Simulation summary

orthorhombic cesium copper sulfide (CsCuS) (space group #63), v_Cs (q = 0) defect, 36-atom host supercell | r2SCAN meta-GGA | largest local magnetic moment (spin contribution) 0.077 μB
cubic nickel oxide (NiO) (space group #225) | r2SCAN+rVV10 (remark: not the ground state) | largest local magnetic moment (spin contribution) 1.677 μB [experimental value: ordered moment 1.8 μB (for Ni, antiferromagnetic)]
triclinic calcium manganese chromium fluoride (Ca2MnCrF10) (space group #2), at 6 GPa | DFT (PBEsol) | largest local magnetic moment (spin contribution) 3.554 μB
rhombohedral scandium titanium bismuth oxide (Sc2TiBiO6) (space group #146) | DFT (PBEsol) | largest local magnetic moment (spin contribution) 0.295 μB
tetragonal praseodymium titanium germanide (PrTiGe) (space group #129), +2.4% biaxial strain in (100), no Poisson relaxation | DFT (PBEsol) | largest local magnetic moment (spin contribution) 2.079 μB | mean in-plane normal stress in the tension-positive convention 3.578 GPa
tetragonal barium vanadium oxide (Ba2VO4) (space group #139), +3% biaxial strain in (100), no Poisson relaxation | optB86b-vdW+U | largest local magnetic moment (spin contribution) 0.992 μB
rhombohedral strontium manganese oxide (SrMnO3) (space group #167), ferromagnetic order | r2SCAN meta-GGA | largest local magnetic moment (spin contribution) 2.629 μB [experimental value: SrMnO3 (cubic perovskite, Pm-3m): ordered moment 2.6 μB (for Mn)]
CsRb2MnO4 (space group I-42m), at 1 GPa | rMS-RPBEl | largest local magnetic moment (spin contribution) 1.632 μB
cubic BaVO3, [111] axis strained uniaxially by +3% | DFT (PBEsol) (remark: doubtful) | largest local magnetic moment (spin contribution) 0.279 μB
rhombohedral sodium manganese chloride (Na2Mn3Cl8) (space group #166), parallel spin configuration | r2SCAN meta-GGA | largest local magnetic moment (spin contribution) 4.461 μB
monoclinic C2H8MnN2O4Te2 (space group #14), at 8 GPa | HSE06 hybrid DFT | largest local magnetic moment (spin contribution) 4.290 μB
rhombohedral NiSiO3 (space group #148) | r2SCAN+SOC | largest local magnetic moment (spin contribution) 1.673 μB | maximum absolute local orbital moment 0.079 μB
V2SiO5 (space group I41/amd), -4.5% uniaxial strain along [001], other dimensions held | HSE06 hybrid DFT | largest local magnetic moment (spin contribution) 1.877 μB
monoclinic Cu2NiSiS3Te (space group #8) | HISS | largest local magnetic moment (spin contribution) 1.604 μB
rhombohedral C6H18Cr2N12 (space group #148), at 4 GPa | optB86b-vdW | largest local magnetic moment (spin contribution) 2.887 μB
rhombohedral lanthanum indium iron oxide (La2InFeO6) (space group #148) | DFT-LDA (remark: not the ground state) | largest local magnetic moment (spin contribution) 4.095 μB
triclinic strontium iridium bismuth oxide (Sr2IrBiO6) (space group #2), fixed Ba2IrBiO6 cell | HSEsol | largest local magnetic moment (spin contribution) 1.038 μB
NaPuCO5 (space group P63/mmc) | DFT (PBEsol) | largest local magnetic moment (spin contribution) 2.360 μB
orthorhombic zinc vanadium oxide (ZnVO3) (space group #62), (001) surface plane, t_film = 7.5 Å | AM05 | largest local magnetic moment (spin contribution) 1.557 μB
ErMnO3 (space group Pnma) | HSE12s | largest local magnetic moment (spin contribution) 3.400 μB
monoclinic OsS2Br12 (space group #12), fixed OsSe2Br12 cell | r2SCAN meta-GGA | largest local magnetic moment (spin contribution) 1.294 μB
monoclinic GeCu2O4 (space group #15) | DFT (PBEsol) (remark: doubtful: it relaxed to a cell whose proportions differ from the given one's by over 8%) | largest local magnetic moment (spin contribution) 0.547 μB [experimental value: GeCu2O4 (I41/amd): ordered moment 0.89 μB (for Cu, 2 K, neutron powder diffraction)]
rhombohedral sodium vanadium hydride (Na3VH6) (space group #148), fixed Na3CrH6 cell | HSE06 hybrid DFT | largest local magnetic moment (spin contribution) 1.382 μB
orthorhombic manganese tin sulfide (Mn2SnS4) (space group #65) | AM05 | largest local magnetic moment (spin contribution) 4.180 μB